First-principles data

Compound	Symmetry	Theory	Isochoric molar heat capacity at 50 K [J/(mol K)]	Isochoric molar heat capacity at 100 K [J/(mol K)]	Isochoric molar heat capacity at 200 K [J/(mol K)]	Isochoric molar heat capacity at 298 K [J/(mol K)]	Isochoric molar heat capacity at 600 K [J/(mol K)]	Isochoric molar heat capacity at 1000 K [J/(mol K)]	measured
Co21Ge2B6	Fm-3m	r2SCAN meta-GGA	90	296	522	612	690	710	-
CaCrO(PO4)	No. 15	r²SCAN+U	14.4	49.6	103.2	135.2	176.0	189.6	-
RbAuO	I4/mmm	r2SCAN meta-GGA	33.3	48.3	60.6	66.6	72.3	73.8	-
Gd4Hf3O12	No. 2	r2SCAN meta-GGA	66	167	308	378	445	464	-
tetragonal perovskite TiSnO3	No. 99	r2SCAN meta-GGA	22.5	49.0	83.5	100.0	117.0	121.5	-
thiospinel CoRh2S4	Fd-3m	r2SCAN meta-GGA	21.7	71.4	131.6	152.6	168.7	172.2	-
BaAlF6	No. 166	r2SCAN meta-GGA	46.4	95.2	148.8	171.2	191.2	196.8	-
C8H4K2O4	No. 14	r²SCAN+rVV10	52	108	167	214	315	376	-
CsGaH4	No. 62	r2SCAN meta-GGA	39.6	54.0	71.4	85.8	113.4	131.4	-
CuMg2V2O8	No. 14	r2SCAN meta-GGA	23	84	183	235	294	312	-
Na2Sb4O7	C2/c	r2SCAN meta-GGA	66	136	221	264	306	317	-
AgAuS4	No. 13	r2SCAN meta-GGA	46.8	84.0	121.2	135.0	145.8	148.2	-
Cu2InAlSe3S	P1	r2SCAN meta-GGA	65.6	124.0	170.4	184.8	196.0	198.4	-
TiSb2	No. 140	r2SCAN meta-GGA	24.6	50.4	66.9	71.1	73.8	74.4	-
Cd3BeTe4	No. 121	r²SCAN+rVV10	92.0	144.8	177.6	188.8	196.8	198.4	-
Nb2V2C3	No. 12	r2SCAN meta-GGA	10.5	44.8	95.2	125.3	158.9	168.7	-
BiMnO(PO4)	No. 2	r²SCAN+U	29.6	68.0	116.0	143.2	178.4	191.2	-
Ba4B2ON4	Cmce	r2SCAN meta-GGA	75	141	192	216	248	262	-
Mn2GaCr3Se8	No. 166	r2SCAN meta-GGA	94	218	305	328	344	347	-
NiGeF6	P-31c	r²SCAN+U	20.8	64.8	128.0	158.4	187.2	195.2	-
Ba3FeRhO6	No. 167	r²SCAN+U	50	116	195	231	262	270	-
Ag2MnF6	No. 147	r²SCAN+U	61.2	110.7	166.5	191.7	215.1	220.5	-
HfSnSe4	No. 12	r²SCAN+rVV10	60.6	110.4	137.4	144.0	148.2	149.4	-
Pb2CdBr6	No. 147	r²SCAN+rVV10	134.1	192.6	216.0	220.5	223.2	224.1	-
AlTaO4	P21/c	r2SCAN meta-GGA	11.4	34.8	79.2	106.2	135.6	144.0	AlTaO4 (C2/m): heat capacity = 97.08 J/(mol K) (polycrystal, 273 K, DSC)
Ca4Ru6O19	I23	r2SCAN meta-GGA	81	218	435	551	670	705	-
YCo2Si2	I4/mmm	r2SCAN meta-GGA	13.5	49.0	91.5	107.5	120.0	123.0	-
Ba2NdAlO5	No. 4	r2SCAN meta-GGA	52.2	103.5	157.5	183.6	211.5	219.6	-
beta-YAl3	R-3m	r2SCAN meta-GGA	14.0	48.0	80.4	90.4	97.2	98.8	-
ZrFe6Ge6	No. 191	r2SCAN meta-GGA	61	181	274	300	318	322	-
3R-AgScO2	-	r2SCAN meta-GGA	18.4	36.4	65.2	80.0	94.0	97.6	-
SrAs2S4	P1	r²SCAN+rVV10	55.3	103.6	146.3	160.3	170.8	172.9	-